First-principles data

According to GGA-PBEsol, ordered Zr0.5Hf0.5N [R-3m] has a lowest q = 0 optical phonon frequency ν_opt (minus sign if imaginary) of 144.9 cm^-1, an average linear CTE at 300 K of 6.015 ppm/K, a linear thermal expansivity normal to the c-axis at 300 K of 6.235 ppm/K, a linear expansion coefficient α∥c at 300 K of 5.573 ppm/K, a mode-averaged Grüneisen parameter at T = 300 K of 1.764 and a molar heat capacity at constant pressure and 300 K of 40.08 J/(mol K).
According to PET-OMAD-S (machine-learned potential), W3Ni [Pm-3m] has a lowest q = 0 optical phonon frequency ν_opt (minus sign if imaginary) of 137.3 cm^-1, an average linear CTE at 300 K of 6.957 ppm/K, a mode-averaged Grüneisen parameter at T = 300 K of 1.741, a molar heat capacity at constant pressure and 300 K of 96.48 J/(mol K) and a S_298.15 of 144.44 J/(mol K).
According to PET-OMAD-S (machine-learned potential), Ca2Pb [Fm-3m] has a lowest q = 0 optical phonon frequency ν_opt (minus sign if imaginary) of 121.7 cm^-1, an average linear CTE at 300 K of 31.64 ppm/K, a mode-averaged Grüneisen parameter at T = 300 K of 2.380, a molar heat capacity at constant pressure and 300 K of 77.97 J/(mol K) and a S_298.15 of 135.81 J/(mol K). When Ca2Pb (Pnma) is measured, the standard entropy is 25.2 cal/(mol K) (298 K).
According to GGA-PBEsol, hexagonal close-packed Y (under 2 GPa) has a lowest q = 0 optical phonon frequency ν_opt (minus sign if imaginary) of 88.57 cm^-1, an average linear CTE at 300 K of 5.499 ppm/K, a mode-averaged Grüneisen parameter at T = 300 K of 0.548, a molar heat capacity at constant pressure and 300 K of 25.63 J/(mol K) and a S_298.15 of 43.78 J/(mol K). When Y (P63/mmc) at ambient pressure is measured, the Grüneisen parameter is 1 (295 K, from tabulated expansion). When Y (hcp, P63/mmc) at ambient pressure is measured, the linear thermal expansion coefficient is 10.6 10⁻⁶/K. When Y (hexagonal, P63/mmc) at ambient pressure is measured, the heat capacity is 25.3 J/(mol K) (298 K). When Y (α, P63/mmc) at ambient pressure is measured, the standard entropy is 44.4 J/(mol K) (298 K).
At the GGA-PBEsol level, Mg2Sr Laves phase shows a lowest q = 0 optical phonon frequency ν_opt (minus sign if imaginary) of 63.12 cm^-1, an average linear CTE at 300 K of 21.61 ppm/K, a mode-averaged Grüneisen parameter at T = 300 K of 1.318, a molar heat capacity at constant pressure and 300 K of 75.48 J/(mol K) and a S_298.15 of 116.49 J/(mol K).
At the GGA-PBEsol level, ordered Ga0.5Al0.5N [R-3m] shows a lowest q = 0 optical phonon frequency ν_opt (minus sign if imaginary) of 195.6 cm^-1, an average linear CTE at 300 K of 8.815 ppm/K, a linear thermal expansivity normal to the c-axis at 300 K of 8.819 ppm/K, a linear expansion coefficient α∥c at 300 K of 8.806 ppm/K, a mode-averaged Grüneisen parameter at T = 300 K of 1.927 and a molar heat capacity at constant pressure and 300 K of 36.86 J/(mol K).
According to PET-OMAD-S (machine-learned potential), ZrNi2Al [Fm-3m] has a lowest q = 0 optical phonon frequency ν_opt (minus sign if imaginary) of 100.7 cm^-1, an average linear CTE at 300 K of 13.46 ppm/K, a mode-averaged Grüneisen parameter at T = 300 K of 2.192, a molar heat capacity at constant pressure and 300 K of 95.76 J/(mol K) and a S_298.15 of 135.08 J/(mol K).
According to GGA-PBEsol, NiAs-type PdTe has a lowest q = 0 optical phonon frequency ν_opt (minus sign if imaginary) of 75.75 cm^-1, an average linear CTE at 300 K of 12.44 ppm/K, a linear thermal expansivity normal to the c-axis at 300 K of 12.35 ppm/K, a linear expansion coefficient α∥c at 300 K of 12.60 ppm/K, a mode-averaged Grüneisen parameter at T = 300 K of 2.236 and a molar heat capacity at constant pressure and 300 K of 50.64 J/(mol K). Experimentally, it has a heat capacity of 12.23 cal/(mol K) (298 K).
According to GGA-PBEsol, zircon-type LuO4V has a lowest q = 0 optical phonon frequency ν_opt (minus sign if imaginary) of 89.87 cm^-1, an average linear CTE at 300 K of 3.834 ppm/K, a mode-averaged Grüneisen parameter at T = 300 K of 0.686, a molar heat capacity at constant pressure and 300 K of 112.20 J/(mol K) and a S_298.15 of 122.34 J/(mol K). When LuO4V (I41/amd) is measured, the linear thermal expansion coefficient is 6.34 10⁻⁶/K (zircon, 298 to 1273 K, average over axes, high-temperature XRD).
According to PET-OMAD-S (machine-learned potential), ordered AlP0.5As0.5 [I-42d] has a lowest q = 0 optical phonon frequency ν_opt (minus sign if imaginary) of 98.66 cm^-1, an average linear CTE at 300 K of 3.114 ppm/K, a mode-averaged Grüneisen parameter at T = 300 K of 0.430, a molar heat capacity at constant pressure and 300 K of 42.96 J/(mol K) and a S_298.15 of 50.18 J/(mol K).
At the PET-OMAD-S (machine-learned potential) level, VZn3 [Pm-3m] shows a lowest q = 0 optical phonon frequency ν_opt (minus sign if imaginary) of 155.9 cm^-1, an average linear CTE at 300 K of 10.94 ppm/K, a mode-averaged Grüneisen parameter at T = 300 K of 1.485, a molar heat capacity at constant pressure and 300 K of 94.80 J/(mol K) and a S_298.15 of 123.64 J/(mol K).
At the GGA-PBEsol level, half-Heusler NiSiTi shows a lowest q = 0 optical phonon frequency ν_opt (minus sign if imaginary) of 304.1 cm^-1, an average linear CTE at 300 K of 7.121 ppm/K, a mode-averaged Grüneisen parameter at T = 300 K of 1.428, a molar heat capacity at constant pressure and 300 K of 65.16 J/(mol K) and a S_298.15 of 63.96 J/(mol K).
At the GGA-PBEsol level, Al2Cu [Cmcm] shows a lowest q = 0 optical phonon frequency ν_opt (minus sign if imaginary) of 92.90 cm^-1, an average linear CTE at 300 K of 20.19 ppm/K, a mode-averaged Grüneisen parameter at T = 300 K of 2.380, a molar heat capacity at constant pressure and 300 K of 72.57 J/(mol K) and a S_298.15 of 95.13 J/(mol K). In the lab, Al2Cu (I4/mcm) shows a linear thermal expansion coefficient of 16.1 10⁻⁶/K and a heat capacity of 73.56 J/(mol K) (290 to 373 K, mean over 17-100 C).
At the GGA-PBEsol level, Cu3Au-type InPt3 shows a lowest q = 0 optical phonon frequency ν_opt (minus sign if imaginary) of 103.2 cm^-1, an average linear CTE at 300 K of 10.10 ppm/K, a mode-averaged Grüneisen parameter at T = 300 K of 2.697, a molar heat capacity at constant pressure and 300 K of 101.20 J/(mol K) and a S_298.15 of 165.00 J/(mol K).
According to PET-OMAD-S (machine-learned potential), 4H-Ag [P6_3/mmc] has a lowest q = 0 optical phonon frequency ν_opt (minus sign if imaginary) of 59.10 cm^-1, an average linear CTE at 300 K of 17.84 ppm/K, a linear thermal expansivity normal to the c-axis at 300 K of 21.44 ppm/K, a linear expansion coefficient α∥c at 300 K of 10.63 ppm/K, a mode-averaged Grüneisen parameter at T = 300 K of 2.495 and a molar heat capacity at constant pressure and 300 K of 25.23 J/(mol K). Measurements on Ag (Fm-3m) find a linear thermal expansion coefficient of 19.3 10⁻⁶/K (273 to 373 K) and a linear thermal expansion coefficient of 19 10⁻⁶/K (at STP). Measurements on Ag (fcc, Fm-3m) find a linear thermal expansion coefficient of 18.9 10⁻⁶/K (298 K), a Grüneisen parameter of 2.4 (298 K, from expansion, compressibility and heat capacity) and a heat capacity of 25.3 J/(mol K) (293 K).
According to GGA-PBEsol, In4P3As [R3m] has a lowest q = 0 optical phonon frequency ν_opt (minus sign if imaginary) of 39.90 cm^-1, an average linear CTE at 300 K of 4.722 ppm/K, a mode-averaged Grüneisen parameter at T = 300 K of 0.617, a molar heat capacity at constant pressure and 300 K of 183.92 J/(mol K) and a S_298.15 of 270.40 J/(mol K).
At the PET-OMAD-S (machine-learned potential) level, AlB2-type B2Zr shows a lowest q = 0 optical phonon frequency ν_opt (minus sign if imaginary) of 441.5 cm^-1, an average linear CTE at 300 K of 6.010 ppm/K, a linear thermal expansivity normal to the c-axis at 300 K of 3.978 ppm/K, a linear expansion coefficient α∥c at 300 K of 10.07 ppm/K, a mode-averaged Grüneisen parameter at T = 300 K of 1.452 and a molar heat capacity at constant pressure and 300 K of 50.16 J/(mol K). Experiment gives it a linear thermal expansion coefficient of 6.8 10⁻⁶/K (hexagonal, 298 to 1273 K), a linear thermal expansion coefficient of 6.8 10⁻⁶/K (hexagonal, in the basal plane, 298 to 1273 K), a linear thermal expansion coefficient of 5.9 10⁻⁶/K (hexagonal, along c, 298 to 1273 K) and a heat capacity of 11.53 cal/(mol K) (single crystal, 298.15 K).
At the PET-OMAD-S (machine-learned potential) level, ordered In0.5Ga0.5P [P3m1] shows a lowest q = 0 optical phonon frequency ν_opt (minus sign if imaginary) of 56.37 cm^-1, an average linear CTE at 300 K of 4.407 ppm/K, a linear thermal expansivity normal to the c-axis at 300 K of 5.712 ppm/K, a linear expansion coefficient α∥c at 300 K of 1.798 ppm/K, a mode-averaged Grüneisen parameter at T = 300 K of 0.567 and a molar heat capacity at constant pressure and 300 K of 44.82 J/(mol K).
At the GGA-PBEsol level, ScAlN2 [P4/mmm] shows a lowest q = 0 optical phonon frequency ν_opt (minus sign if imaginary) of 183.4 cm^-1, an average linear CTE at 300 K of 11.51 ppm/K, a linear thermal expansivity normal to the c-axis at 300 K of 10.49 ppm/K, a linear expansion coefficient α∥c at 300 K of 13.55 ppm/K, a mode-averaged Grüneisen parameter at T = 300 K of 2.536 and a molar heat capacity at constant pressure and 300 K of 76.00 J/(mol K).
According to PET-OMAD-S (machine-learned potential), GaN4Y3 [P-4m2] has a lowest q = 0 optical phonon frequency ν_opt (minus sign if imaginary) of 90.58 cm^-1, an average linear CTE at 300 K of 2.483 ppm/K, a mode-averaged Grüneisen parameter at T = 300 K of 0.420, a molar heat capacity at constant pressure and 300 K of 159.76 J/(mol K) and a S_298.15 of 172.64 J/(mol K).
According to GGA-PBEsol, ilmenite-type MgGeO3 [R-3] (at 8 GPa) has a lowest q = 0 optical phonon frequency ν_opt (minus sign if imaginary) of 206.3 cm^-1, an average linear CTE at 300 K of 5.821 ppm/K, a mode-averaged Grüneisen parameter at T = 300 K of 1.204, a molar heat capacity at constant pressure and 300 K of 87.20 J/(mol K) and a S_298.15 of 66.65 J/(mol K). In the lab, MgGeO3 (R-3) at ambient pressure shows a linear thermal expansion coefficient of 7.77 10⁻⁶/K (333 K, X-ray powder diffraction). In the lab, MgGeO3 (phase not stated) at ambient pressure shows a standard entropy of 70.5 J/(mol K) (298 K).
According to PET-OMAD-S (machine-learned potential), Pd2V [Immm] has a lowest q = 0 optical phonon frequency ν_opt (minus sign if imaginary) of 138.1 cm^-1, an average linear CTE at 300 K of 9.552 ppm/K, a mode-averaged Grüneisen parameter at T = 300 K of 2.161, a molar heat capacity at constant pressure and 300 K of 71.58 J/(mol K) and a S_298.15 of 93.60 J/(mol K).
According to GGA-PBEsol, L21 MgNi2Sn has a lowest q = 0 optical phonon frequency ν_opt (minus sign if imaginary) of 131.8 cm^-1, an average linear CTE at 300 K of 15.37 ppm/K, a mode-averaged Grüneisen parameter at T = 300 K of 2.151, a molar heat capacity at constant pressure and 300 K of 97.64 J/(mol K) and a S_298.15 of 133.80 J/(mol K).
At the GGA-PBEsol level, wurtzite MgSe shows a lowest q = 0 optical phonon frequency ν_opt (minus sign if imaginary) of 53.74 cm^-1, an average linear CTE at 300 K of 4.018 ppm/K, a mode-averaged Grüneisen parameter at T = 300 K of 0.395, a molar heat capacity at constant pressure and 300 K of 46.08 J/(mol K) and a S_298.15 of 66.86 J/(mol K). In the lab, MgSe (phase not stated) shows a standard entropy of 62.8 J/(mol K) (298 K). In the lab, MgSe (rock salt, Fm-3m) shows a heat capacity of 47.98 J/(mol K) (298 K).
At the GGA-PBEsol level, CuAu-ordered GaP0.5As0.5 shows a lowest q = 0 optical phonon frequency ν_opt (minus sign if imaginary) of 84.57 cm^-1, an average linear CTE at 300 K of 5.469 ppm/K, a linear thermal expansivity normal to the c-axis at 300 K of 5.396 ppm/K, a linear expansion coefficient α∥c at 300 K of 5.615 ppm/K, a mode-averaged Grüneisen parameter at T = 300 K of 0.720 and a molar heat capacity at constant pressure and 300 K of 45.28 J/(mol K). When GaP0.5As0.5 (alloy, F-43m) is measured, the linear thermal expansion coefficient is 5.91 10⁻⁶/K (lattice constant measurements).
At the GGA-PBEsol level, Ga2Y [P6/mmm] shows a lowest q = 0 optical phonon frequency ν_opt (minus sign if imaginary) of 44.28 cm^-1, an average linear CTE at 300 K of 12.95 ppm/K, a linear thermal expansivity normal to the c-axis at 300 K of 11.62 ppm/K, a linear expansion coefficient α∥c at 300 K of 15.62 ppm/K, a mode-averaged Grüneisen parameter at T = 300 K of 1.509 and a molar heat capacity at constant pressure and 300 K of 73.35 J/(mol K).
According to PET-OMAD-S (machine-learned potential), OTi [P6_3/mmc] has a lowest q = 0 optical phonon frequency ν_opt (minus sign if imaginary) of 236.1 cm^-1, an average linear CTE at 300 K of 9.580 ppm/K, a linear thermal expansivity normal to the c-axis at 300 K of 15.66 ppm/K, a linear expansion coefficient α∥c at 300 K of -2.588 ppm/K, a mode-averaged Grüneisen parameter at T = 300 K of 1.926 and a molar heat capacity at constant pressure and 300 K of 39.78 J/(mol K). When OTi (cubic, Fm-3m) is measured, the linear thermal expansion coefficient is 7.6 10⁻⁶/K (293 to 333 K, quenched from 1000 C, vacancy-containing, X-ray powder diffraction). When OTi (halite type, Fm-3m) is measured, the linear thermal expansion coefficient is 9.19 10⁻⁶/K. When OTi (phase not stated) is measured, the linear thermal expansion coefficient is 9 10⁻⁶/K and the heat capacity is 39.96 J/(mol K) (298 K).
According to PET-OMAD-S (machine-learned potential), 2H-AgGaO2 [P63/mmc] has a lowest q = 0 optical phonon frequency ν_opt (minus sign if imaginary) of 33.01 cm^-1, an average linear CTE at 300 K of 8.543 ppm/K, a linear thermal expansivity normal to the c-axis at 300 K of 11.18 ppm/K, a linear expansion coefficient α∥c at 300 K of 3.281 ppm/K, a mode-averaged Grüneisen parameter at T = 300 K of 1.316 and a molar heat capacity at constant pressure and 300 K of 81.08 J/(mol K).
At the GGA-PBEsol level, hcp Zr shows a lowest q = 0 optical phonon frequency ν_opt (minus sign if imaginary) of 69.35 cm^-1, an average linear CTE at 300 K of 5.371 ppm/K, a mode-averaged Grüneisen parameter at T = 300 K of 0.864, a molar heat capacity at constant pressure and 300 K of 25.00 J/(mol K) and a S_298.15 of 40.95 J/(mol K). In the lab, Zr (P63/mmc) shows a linear thermal expansion coefficient of 5.85 10⁻⁶/K (298 K, commercial purity, typical value), a Grüneisen parameter of 0.9 (hcp, 293 K), a heat capacity of 25.36 J/(mol K) (α, 298 K) and a standard entropy of 38.9 J/(mol K) (hcp, 298 K).
At the GGA-PBEsol level, ordered Sn0.25Si0.75 [R3m] shows a lowest q = 0 optical phonon frequency ν_opt (minus sign if imaginary) of 73.71 cm^-1, an average linear CTE at 300 K of 3.839 ppm/K, a linear thermal expansivity normal to the c-axis at 300 K of 3.831 ppm/K, a linear expansion coefficient α∥c at 300 K of 3.856 ppm/K, a mode-averaged Grüneisen parameter at T = 300 K of 0.560 and a molar heat capacity at constant pressure and 300 K of 21.40 J/(mol K).
According to GGA-PBEsol, As2HgO6 [P-31m] has a lowest q = 0 optical phonon frequency ν_opt (minus sign if imaginary) of 98.16 cm^-1, an average linear CTE at 300 K of 7.965 ppm/K, a mode-averaged Grüneisen parameter at T = 300 K of 1.183, a molar heat capacity at constant pressure and 300 K of 163.44 J/(mol K) and a S_298.15 of 170.28 J/(mol K).
At the GGA-PBEsol level, Cu3Au-type Pt3Sn shows a lowest q = 0 optical phonon frequency ν_opt (minus sign if imaginary) of 90.90 cm^-1, an average linear CTE at 300 K of 11.60 ppm/K, a mode-averaged Grüneisen parameter at T = 300 K of 3.180, a molar heat capacity at constant pressure and 300 K of 101.28 J/(mol K) and a S_298.15 of 174.12 J/(mol K).